rhombohedral BiFeO3 (R3c)
functional: PBEsol, on the structure from r2SCAN+U, of the electrons alone, at long wavelengths
refractive index calculated with the PBEsol functional: 3.548
birefringence at the GGA-PBEsol level: 0.294
expt.: size of the birefringence = 0.34 (at 550 nm, optically negative, 297 K, retardation measured on an oblique cut); BiFeO3 (R3c): refractive index = 2.6 (film, at 635 nm, approximate, on quartz, grown at 700 °C, transmission)